Calculated properties

At the r²SCAN level, the O 1s core level of SrV4O9 in P4/n (reference: IrO2, in space group 136) shows an EB measured from E_VBM of 530.27 eV, a core-level shift of 0.27 eV, an initial-state contribution to the binding energy shift of -1.06 eV and a final-state screening contribution to the chemical shift of 1.33 eV.
At the r²SCAN level, the (101) surface of TlBaVO4 in Pnma (ending in 2 O over Tl) shows a calculated band gap energy at the crystal face of 3.72 eV.
According to PET-OMAD-S (machine-learned potential), In2GaBSb2As2 in Pmm2 has a frequency of the lowest Γ-point optical mode (negative values denote imaginary frequencies) of 45.11 cm-1.
According to r²SCAN, Zr4NiZn in I422 has a Zr 4d PDOS per atom integrated over occupied states of 3.2, a centre of gravity of the occupied Zr 4d states with respect to the Fermi energy of -1.37 eV, a Ni 3d PDOS per atom integrated over occupied states of 8.8, a centre of gravity of the occupied Ni 3d states with respect to the Fermi energy of -2.18 eV, a Zn 3d PDOS per atom integrated over occupied states of 9.9 and a centre of gravity of the occupied Zn 3d states with respect to the Fermi energy of -7.35 eV.
At the r²SCAN level, Hf2InN in R3m shows an absolute value of eQV_zz/h at the nitrogen nucleus of 0.161 MHz and a max. NQR freq. (N) of 0.121 MHz.
According to r²SCAN, CrSnSeF2 in P4/mmm has a spectral width of the hyperbolic regime of 0.00 eV and an average interband contribution to Im(ε) in the 800–2500 nm range of 12.
According to the study of a defect (r²SCAN+rVV10, against HSE06's band edges), B incorporated on the C sublattice (B(C)) in ordered Ge0.25Si0.75C in Pmn21 has an E_form (mid-gap Fermi level, growth conditions favoring the defect) of 1.47 eV.
According to r²SCAN, ordered Zr0.5Ti0.5O2 in P2/c (for T = 600 K) has a frequency at 50% cumulative lattice thermal conductivity of 107 cm-1 and a frequency at 90% cumulative lattice thermal conductivity of 415 cm-1.
At the r²SCAN level, HfPdAs in P-62m shows an As 4p PDOS per atom integrated over occupied states of 3.7 and a centre of gravity of the occupied As 4p states with respect to the Fermi energy of -5.09 eV.
At the r²SCAN level, a Zr2CN(001) slab in P4/mmm (ZrN-terminated, with ZrC beneath and, on the other side, ZrC-terminated, with ZrN beneath) shows a surface energy γ̄ (mean of top and bottom surfaces) of 1.65 J/m² and a half the trace of the mean surface stress tensor (tensile positive) of 3.0 N/m.
At the r²SCAN+U level, Cs2NaUOF5 in I4mm shows a volume per atom of 19.3 Å^3/atom.
According to r²SCAN, a chalcopyrite Ga0.5Al0.5N(110) slab (remark: on (110), next to Al and N) has a H2 dissociated-state energy with the fragments next to each other (r2SCAN meta-GGA) of -1.37 eV.
According to optB88-vdW, ordered In0.6Al0.4Sb0.6As0.4 in Cm ((001) in-plane biaxial strain of -2%) (remark: doubtful: the gap is so narrow that the bands may be crossed or inverted) has a calculated smallest valence-to-conduction band gap at the same k-point of 0.146 eV.
At the r²SCAN level, a Cu2ZnO4(311) slab in Fd-3m (terminated by 2 O (out of 3 O), with O beneath) shows a WF of 6.14 eV.
At the optB88-vdW level, Y3TiCo8 in R3m shows a near-Fermi-level density of states (DOS, window half-width ≈ 0.4 eV) of 1.402 states/eV per atom and a largest atomic spin magnetic moment of 0.000 Bohr magnetons.
According to GGA-PBE, antifluorite sodium telluride has a volume per atom of 32.9 Å^3/atom. In experiments on it, the volume is 32.60 Å³/atom (diffraction).